CMgTiZr2 in P4/mmm, no. 123 / r2SCAN / elastic tensor component C11 280 GPa / elastic tensor component C12 45.1 GPa / elastic tensor component C13 61.0 GPa / elastic tensor component C33 240 GPa / elastic tensor component C44 84.7 GPa / elastic tensor component C66 71.0 GPa
Pd2RuY5 in Pbam, no. 55 / r2SCAN / mean net atomic charge of Y from Bader analysis 1.44 e / mean net atomic charge of Ru from Bader analysis -2.78 e / mean net atomic charge of Pd from Bader analysis -2.21 e
Bi4Sc2Sr3 in C2/m, no. 12 / r2SCAN+rVV10 and r2SCAN / Fröhlich α (electrons) 1.13 / conduction-band polaron binding energy 18 meV / electron polaron effective mass 1.8 m0 / mean energy of the longitudinal polar phonons 16 meV
rubidium auride in Pm-3m, no. 221, (211)-oriented surface, top layer RbAu, then RbAu / r2SCAN / change in distance of the outermost Rb atoms from the slab midplane on relaxation 0.06 Å / change in distance of the outermost Au atoms from the slab midplane on relaxation -0.17 Å
ordered Ba0.5Sr1.5Zn in P4mm, no. 99, +2% uniaxial strain along [001], other dimensions held / HSE06 / calculated bandgap energy 0.0 eV
As2H2KO8Sc in C2/c, no. 15, conduction-band electrons / r2SCAN + spin-orbit coupling / Seebeck coefficient (1e+18 cm⁻³ doping, 600 K) -514 μV/K / Seebeck coefficient (1e+19 cm⁻³ doping, 600 K) -318 μV/K / Seebeck coefficient (1e+20 cm⁻³ doping, 600 K) -140 μV/K / Seebeck coefficient (1e+21 cm⁻³ doping, 600 K) -38 μV/K
2H-molybdenum(IV) sulfide, nearest-neighbor H_i–Cl_S pair / HSE06 (remark: shallow levels aren't counted) / highest stable charge state 2 e / lowest stable charge state -1 e
monazite lanthanum orthophosphate, conduction-band electrons / r2SCAN + spin-orbit coupling (remark: The electrons are so heavy that they may hop rather than move in bands, which the calculation assumes) / (S²σ/τ)_max at T = 300 K 1.6 ×10¹⁰ W/(m K² s) / (S²σ/τ)_max at T = 600 K 1.1 ×10¹⁰ W/(m K² s) / (S²σ/τ)_max at T = 900 K 0.80 ×10¹⁰ W/(m K² s)
K2NiZr2F12·6H2O in P21/c, no. 14 / r2SCAN+U / electron mass 8° off the a-axis 21 m0
CoLaNP in P4/nmm, no. 129 / r2SCAN / partial DOS of La 5d states at EF per eV and La atom 0.38 / partial DOS of La 4f states at EF per eV and La atom 0.093 / partial DOS of Co 3d states at EF per eV and Co atom 0.63 / partial DOS of P 3p states at EF per eV and P atom 0.18 / partial DOS of N 2p states at EF per eV and N atom 0.10
CoRu3 in P-3m1, no. 164, double counting: fixed, bands: pbesol, kelvin: 600 / PBEsol+DMFT at 600 K with a fixed double counting, paramagnetic / DMFT-calculated electronic gap of the paramagnet 0.0 eV / DMFT mass enhancement 1.90 / DMFT Sommerfeld coefficient per mole of formula units 28.0 mJ/(mol K²) / maximum persistent local magnetic moment along one axis in the paramagnetic state (DMFT) 0.93 μ_B / maximum DMFT instantaneous local moment √⟨m_z²⟩ 1.68 μ_B
AuFO in R-3, no. 148, point defect Cl_O / r2SCAN with HSE06 band edges (remark: further charges may be stable) / number of unpaired electrons in the +1 charge state 0.00 / number of unpaired electrons in the 0 charge state 1
Tl2WBr4Cl2 in C2/m / r2SCAN+U+rVV10 shifted to the HSE06 gap / calculated absorption edge offset above Eg 1.04 eV / direct optical absorption onset E_onset at 10 μm⁻¹ 3.41 eV / direct-transition absorption coefficient α(589 nm) 1.1 per μm / photovoltaic efficiency limit of a 0.5 μm film from direct optical transitions 9.2 %
NaH2PO4 in P21/c / r2SCAN / shear elastic modulus 20.2 GPa / Young's modulus 51.2 GPa / Poisson coefficient 0.27 / volumetric mass density 2.40 g/cm^3 / K 33.3 GPa / universal elastic anisotropy index 0.85 [experimental value: density 2.36 g/cm³]
non-crystalline Ti0.88Y0.12O1.94 / r2SCAN+rVV10 (remark: a learned potential made the glass) / Cahill-Pohl minimum thermal conductivity at 300 K 1.2 W/m-K / Cahill-Pohl minimum thermal conductivity at high temperature 1.5 W/m-K / longitudinal sound velocity vl 6.70 km s⁻¹ / transverse acoustic velocity 3.51 km s⁻¹
CaMg3Zn in I4mm, no. 107 / PBEsol / average volume per atom 24 Å³/atom
monoclinic HfO2 in P21/c, Al on Hf's site next to Ta on Hf's site / PBE0 / (1+/0) defect level above the top of the valence band 1.00 eV / acceptor ionization energy (0/1−) 5.24 eV / (1−/2−) defect level above the top of the valence band 5.77 eV
MnAu3Zn2 in P4/mmm / r2SCAN / Mn 3d PDOS per atom integrated over occupied states 5.5 / occupied Mn 3d band centre relative to EF -3.46 eV / Au 5d PDOS per atom integrated over occupied states 9.8 / occupied Au 5d band centre relative to EF -5.13 eV / Zn 3d PDOS per atom integrated over occupied states 10 / occupied Zn 3d band centre relative to EF -7.90 eV
bismuth copper selenium oxide in P4/nmm, no. 129 / r2SCAN+D4 / ΔEf -0.8 eV/atom
GaIr4La2Sn3 in P-4m2, no. 115 / r2SCAN / mean net atomic charge of La from Bader analysis 1.65 e / mean net atomic charge of Ir from Bader analysis -1.30 e / mean net atomic charge of Ga from Bader analysis 0.40 e / mean net atomic charge of Sn from Bader analysis 0.49 e
Rb2S6ThU in P21/c, no. 14 / r2SCAN+rVV10 / mean Bader atomic volume of rubidium 28.1 Å3 / mean Bader atomic volume of thorium 20.8 Å3 / mean Bader atomic volume of uranium 17.3 Å3 / mean Bader atomic volume of sulfur 32.5 Å3
Bi12GeO20 in I23, no. 197 / r2SCAN / shear elastic modulus 33 GPa / Young's modulus 84 GPa [experimental value: shear modulus 32 GPa, Young's modulus 82 GPa]
RhSiY in Pnma, no. 62 / r2SCAN / mean net atomic charge of Y from Bader analysis 1.68 e / mean net atomic charge of Rh from Bader analysis -1.28 e / mean net atomic charge of Si from Bader analysis -0.39 e
Au2Cu2Si in Fmm2, no. 42 / r2SCAN / Vzz at the Cu nucleus -1.05 ×10²¹ V/m² / absolute value of eQV_zz/h at the copper nucleus 5.57 MHz / max. NQR freq. (Cu) 2.79 MHz / Vzz at the Si nucleus -2.77 ×10²¹ V/m²
CaFe2LaO6 in Pmn21, no. 31, (010)-oriented surface, top layer 2 O, then Ca / r2SCAN / γ_surf 1.0 J/m^2
cubic lanthanum titanium trioxide in Pm-3m, no. 221 / r2SCAN / calculated bandgap energy 0.0 eV [experimental value: LaTiO3 (Pnma): band gap 0.1 eV (300 K, optical conductivity)]
WMoIrPt in Pmmm / PBEsol+SOC / electronic density of states near the Fermi level (within about 0.2 eV) 0.608 states/eV per atom
Hf4N6NbW in Amm2, no. 38 / r2SCAN / ΔEf -1.5 eV/atom
pyroxene-type BiGaO3, at 600 K / r2SCAN / κL 1.7 W/m-K / lattice thermal conductivity κl in the absence of isotopic disorder 1.7 W/m-K / phonon thermal conductivity for a grain size of 100 nm 1.6 W/m-K / lattice thermal diffusivity (D_lat) 0.62 mm²/s / ρc_v 2.79 MJ/(m³ K) / Cv-weighted anharmonic phonon linewidth as % of frequency 6.3
AlLaTe2 in Pm, no. 6, conduction-band electrons / HSE06 + spin-orbit coupling / (S²σ/τ)_max at T = 300 K 10 ×10¹⁰ W/(m K² s) / (S²σ/τ)_max at T = 600 K 36 ×10¹⁰ W/(m K² s) / (S²σ/τ)_max at T = 900 K 66 ×10¹⁰ W/(m K² s)
AgSrTe3V in P21/m, no. 11 / PBEsol+DMFT / highest long-lived on-site d-electron moment in the paramagnetic (PM) phase 2.524 μ_B / maximum equal-time d-shell moment 2.829 μ_B
Ag3TeS4 in I-42m / r2SCAN+rVV10 / partial DOS of Ag 4d states at EF per eV and Ag atom 0.15 / partial DOS of Te 5s states at EF per eV and Te atom 0.38 / partial DOS of Te 5p states at EF per eV and Te atom 0.050 / partial DOS of S 3p states at EF per eV and S atom 0.58